Simulation summary

1. Ba4TeSe3 (Pm-3m): GGA-PBE hole mass (harmonic mean over directions) 0.353 m_e
2. LuMnCo (Imma): r²SCAN density 9.94 g/cm³, cohesive energy 4.25 eV/atom, states at Fermi level 0.69 per eV per atom
3. CsCrBr3 (caesium chromium tribromide) (C2/c), element: Cr: PBEsol+U+V (U and V by linear response) largest moment of an atom by PBEsol+U+V 3.59 μB
4. Ra2PbTeO6 (R-3): r²SCAN volume 16.8 Å³/atom
5. PtRhTe2 (R3m): r²SCAN+rVV10 volume 22.5 Å³/atom
6. WSi2C3 (I-4m2): GGA-PBEsol elastic constant C33 381.5 GPa, elastic constant C44 85.82 GPa, Poisson's ratio (Hill average) 0.329, longitudinal speed of sound in a polycrystal 7.094 km/s, transverse speed of sound in a polycrystal 3.583 km/s, elastic Debye temperature 534.2 K
7. KAlF4 (Cm), no spin: r²SCAN energy of formation -3.63 eV/atom
8. Ra2SrI6 (P-3m1): r²SCAN+rVV10 density 5.09 g/cm³, energy above competing phases 49 meV/atom, cohesive energy 3.54 eV/atom
9. LiCdH2 (P4/mmm): vdW-DF-cx density of states within about 0.2 eV of the Fermi level 0.178 states/eV per atom, mean Fermi velocity 8.841 10⁵ m/s
10. rock-salt RbH (Fm-3m): HSE06@PBE theoretical band gap 3.82 eV; vs lab value: optical gap 4.91 eV (at an unstated temperature, by optical transmission)
11. BeO (P42/mnm): r²SCAN volume 7.1 Å³/atom; vs lab value: volume 6.97 Å³/atom (diffraction)
12. Zr4Ru7As6 (Im-3m): GGA-PBE density 9.25 g/cm³, energy above competing phases -10 meV/atom, cohesive energy 5.97 eV/atom, states at Fermi level 0.52 per eV per atom